First-principles data

K2GeAs2 [Ibam], Ba on K's site; r²SCAN+rVV10 with HSE06 band edges; transition level above valence band (+1/0) 1.41 eV; transition level below conduction band (+1/0) 0.16 eV
Cd4P2I3 [Pbca]; PBE0; formation energy -0.45 eV per atom
YGe2NbO8 [I-4m2]; r2SCAN meta-GGA; bulk over shear modulus 2.34; longitudinal sound speed 7.68 km/s; transverse sound speed 4.00 km/s; mean sound speed 4.48 km/s; Debye temperature 584 K; minimum lattice thermal conductivity 1.7 W/(m K)
La3LuAg4O4 (lanthanum lutetium silver oxide) [I4mm]; DFT (PBEsol); formation energy -1.98 eV per atom
B2NAs [R3m]; r2SCAN meta-GGA; lowest optical phonon at the zone centre (negative if imaginary) 123.9 cm⁻¹
intermetallic Y31TcAg32 [Im-3m]; r2SCAN meta-GGA; volume 23.5 Å³ per atom
Ta2NbSb [Ama2]; DFT (PBEsol); elastic Debye temperature 332.4 K
ZnV2O6 (zinc vanadium oxide) [P-1]; r2SCAN meta-GGA; bulk modulus 97 GPa [measured: ZnV2O6 (monoclinic ambient phase, C2/m): bulk modulus = 129 GPa (300 K, high-pressure synchrotron powder XRD)]
CsTl(HF2)2 [I422]; r2SCAN meta-GGA; mean Bader charge (Cs) 0.92 e; mean Bader charge (Tl) 0.89 e; mean Bader charge (H) 0.73 e; mean Bader charge (F) -0.82 e
Ti3V3Ir2 [R32]; r2SCAN meta-GGA; plasma frequency 2.31 eV; rms Fermi velocity 1.96 ×10⁵ m/s; resistivity times mean free path 19.7 ×10⁻¹⁶ Ω m²; lowest plasma frequency 2.26 eV; highest plasma frequency 2.39 eV; resistivity times mean free path along best axis 18.2 ×10⁻¹⁶ Ω m²
crystalline Nb3YN4 on top of a-ZrO2, with 4.5 O/nm² at the interface; r2SCAN meta-GGA (remark: a learned potential made the glass); work function of the parted electrode 5.118 eV
Rb4H3Cl [Cmmm]; r²SCAN+rVV10; energy above hull 15 meV/atom; cohesive energy 2.22 eV/atom; density 2.72 g/cm³
intermetallic TiW2 [P-3m1]; r2SCAN meta-GGA; states at Fermi level with spin-orbit coupling 0.76 per eV per atom; cohesive energy with spin-orbit coupling 6.66 eV/atom
C14H6CoKN2O8 [I4_1/a]; HSE06 hybrid DFT; theoretical least direct gap 4.57 eV; theoretical band gap with spin-orbit coupling 4.55 eV
CsSbPo2 [P2_1/c], Sn_Sb; r²SCAN+rVV10 with HSE06 band edges (remark: further charges may be stable); transition level above valence band (+1/-1) 0.40 eV; transition level below conduction band (+1/-1) 0.35 eV
Y8C3O2 [C2/m]; r2SCAN meta-GGA; elastic constant (C46) -10.4 GPa
TiSb2 (titanium antimonide) [I4/mcm]; r2SCAN meta-GGA; plasma frequency 1.59 eV; rms Fermi velocity 3.60 ×10⁵ m/s; resistivity times mean free path 74.6 ×10⁻¹⁶ Ω m²; lowest plasma frequency 1.54 eV; highest plasma frequency 1.69 eV; resistivity times mean free path along best axis 61.9 ×10⁻¹⁶ Ω m²
AgZn2AlSe4 (silver zinc aluminum selenide) [I-42m], N_Se, optimal growth conditions for forming the defect; r²SCAN with HSE06 band edges (remark: further charges may be stable); formation energy with Fermi level in mid gap 2.66 eV
C3H4N8O4 [P-1]; r²SCAN+rVV10; distance to the next valence band 0.01 eV
intermetallic Y3Pd2Ga4 [C2/m]; r2SCAN meta-GGA; absorption of a small sphere in water (400 to 700 nm) 23 μm²/μm³; absorption of a small sphere in water (700 to 1350 nm) 5.5 μm²/μm³
HgAlSbTe [R3m]; r²SCAN+rVV10; bulk modulus 50 GPa
monoclinic Cu2SiS3 [Cc], at 2.5 GPa; HSE06 hybrid DFT; volume 17.3 Å³ per atom
intermetallic Mn2CoPd [P4/mmm]; r2SCAN meta-GGA; mean Bader charge (Mn) 0.63 e; mean Bader charge (Co) -0.48 e; mean Bader charge (Pd) -0.77 e
intermetallic Ti6MnFe5 [Cmmm]; r2SCAN meta-GGA; electrons per atom (filled shells, Ti 3d) 2.9; band centre from the Fermi level (filled shells, Ti 3d) -2.05 eV; electrons per atom (filled shells, Mn 3d) 6.1; band centre from the Fermi level (filled shells, Mn 3d) -1.28 eV; electrons per atom (filled shells, Fe 3d) 7.0; band centre from the Fermi level (filled shells, Fe 3d) -1.72 eV
Na2ReCl6 (sodium rhenium chloride) [R-3]; r²SCAN+rVV10; theoretical layer band gap 2.12 eV; theoretical layer least direct gap 2.12 eV; theoretical layer band gap with spin-orbit coupling 1.88 eV
Hf3V4N7 (hafnium vanadium nitride) [C2/m], cell parameters taken from Hf3Nb4N7; HSE06 hybrid DFT; density of states within about 0.4 eV of the Fermi level 0.123 states/eV per atom
LaGdPI2 [P3m1]; r²SCAN+rVV10; sizes of spin moments (with spin-orbit coupling, Gd) 7.02 μB
Ni2Si(001) (Pnma) on MgWO4(110) (P2/c); r²SCAN+rVV10 (remark: this method failed a lab check: work of separation); work of separation 1.23 J/m²
Pd3RhO6 (palladium rhodium oxide) [Cmmm]; r2SCAN meta-GGA; net magnetic moment 0.00 μB per atom
Sb8Se3 [R-3m]; r²SCAN+D4; density 6.21 g/cm³; energy above competing phases 24 meV/atom; states at Fermi level 0.06 per eV per atom
MnV2O6 [C2/c]; r²SCAN+U and HSE06; strongest infrared line 666 cm-1; strongest infrared line's intensity 4612 km/mol; total infrared intensity 9677 km/mol; highest polar longitudinal frequency 1014 cm-1
IrTe2–WSe2 monolayer interface; r²SCAN+rVV10; unrelaxed work of separation 0.330 J/m²; spacing 3.43 Å; work function of the contact 5.09 eV; change of vacuum level on adding the sheet -0.381 eV